Simulation summary

revTPSS predicts that In₂KBr₃ in Immm has a calculated band gap of 2.15 eV.
WC predicts that Sc₈C₂N₂Se₃S in C2/m (under biaxial strain of -1.5% in the (001) plane) has a calculated band gap of 0.00 eV.
MS2 predicts that ZrRb₂F₆ in P3̄m1 has a calculated band gap of 7.33 eV.
r²SCAN+rVV10 predicts that Co3AuSb12 in R-3 has a calculated band gap of 0.00 eV.
Measurements on In2O3 (Ia-3) find a band gap of 2.61 eV. DFT (r2SCAN) predicts that In₂O₃ in R3m has a calculated band gap of 1.12 eV.
r²SCAN+rVV10 gives Al4GeSiTe2 in Cm a calculated band gap of 0.42 eV.
DFT (r2SCAN) gives Ta3Ru3Pt2 in Pmmm a calculated band gap of 0.00 eV.
DFT (r2SCAN) gives Zr₃Hf₂Ge₄ in P2₁/c a calculated band gap of 0.00 eV.
SG4 predicts that BiAu₄Sr₄Sb₃ in P4̄3m has a calculated band gap of 0.00 eV.
hybrid DFT (HSE06) predicts that Bi₂S₄O₁₁ in Cc has a calculated band gap of 4.80 eV.
vdW-DF-cx predicts that the (10-10) surface of Ca2Mg3Ir in P63/mmc (15.3 Å film) has a calculated band gap of 0.00 eV.
hybrid DFT (HSE06) predicts that Mg₃Si₄O₁₂ in Cc has a calculated band gap of 5.54 eV.
hybrid DFT (HSE06) predicts that C₁₁H₁₃BrN₂O₂ in P2₁ has a calculated band gap of 4.18 eV.
hybrid DFT (HSE06) predicts that AlInAg₂Se₄ in I4̄ has a calculated band gap of 1.61 eV.
rVV10 gives C₁₀H₄Cl₂N₄Se₄ in P2₁/c a calculated band gap of 1.10 eV.
DFT (r2SCAN) gives RhIr₃ in I4/mmm a calculated band gap of 0.00 eV.
DFT (r2SCAN) gives Au₂Pd₅Y in Pbam a calculated band gap of 0.00 eV.
DFT (r2SCAN) predicts that LuYLi₆P₄ in C2/m has a calculated band gap of 0.55 eV.
DFT (r2SCAN) gives BeNa₂F₄ in P2₁/c a calculated band gap of 7.80 eV.
DFT (PBEsol) gives Cd2Zn2SeTe3 in P3m1 a calculated band gap of 0.18 eV.
hybrid DFT (HSE06) predicts that Y₆C₂TeSe₃ in C2/m has a calculated band gap of 0.00 eV.
hybrid DFT (HSE06) predicts that Sc2PtSi2 in P4/mbm has a calculated band gap of 0.00 eV.
hybrid DFT (HSE06) gives ZrLi₂GeTe₄ in P2/m a calculated band gap of 0.14 eV.
DFT-LDA predicts that WVSe₃Te in C2/m has a calculated band gap of 0.00 eV.
GW (G₀W₀@r²SCAN) predicts that CdBa₂SeO₆ in Fm3̄m has a calculated band gap of 1.64 eV.
hybrid DFT (HSE06) predicts that ZrTi2Se6 in C2/m has a calculated band gap of 0.24 eV.
evGW0@r²SCAN predicts that CaLiCO₃F in P6̄m2 has a calculated band gap of 7.02 eV.
M06-SX predicts that ScGaN2 in P4/nmm (on the lattice of ScInN2) has a calculated band gap of 2.18 eV.
Measurements on MoWSe2S2 (alloy, P63/mmc) find an optical gap of 1.74 eV (nanostructure, UV-Vis absorbance). hybrid DFT (HSE06) predicts that MoWSe₂S₂ in P6̄m2 has a calculated band gap of 0.93 eV.
hybrid DFT (HSE06) gives V₄MgSe₈ in C2/m a calculated band gap of 0.15 eV.
HSEsol predicts that ordered ZnSe₀.₈Te₀.₂ in I4̄m2 (+2% biaxial strain parallel to (100), zero out-of-plane strain) has a calculated band gap of 1.76 eV.
hybrid DFT (HSE06) gives AlBeLiO₃ in R3m a calculated band gap of 8.81 eV.